Calculated properties

Compound; Symmetry; System; Functional; Result; experimental value
LiMgN; Pnma; -; HSE; "calculated direct gap E_g^dir 3.48 eV; calculated electronic band gap E_g with SOC included 3.48 eV"; LiMgN (alloy, Fm-3m): band gap = 3.3 eV, band gap = 3.2 eV (photoacoustic spectroscopy)
SrFe(SeO4)2; P-1; -; r2SCAN+U; "closest Se–O contact distance 1.65 Å; closest Fe–O contact distance 2.13 Å; closest Sr–O contact distance 2.87 Å"; -
SnCa2Se3; Immm; (011) surface, top layer half a plane of Sn, then Se, from the bulk band edges; HSE; surface ionization energy 4.62 eV; -
NiPt4Fe5; Pmmm; -; HSE; calculated band gap 0.00 eV; -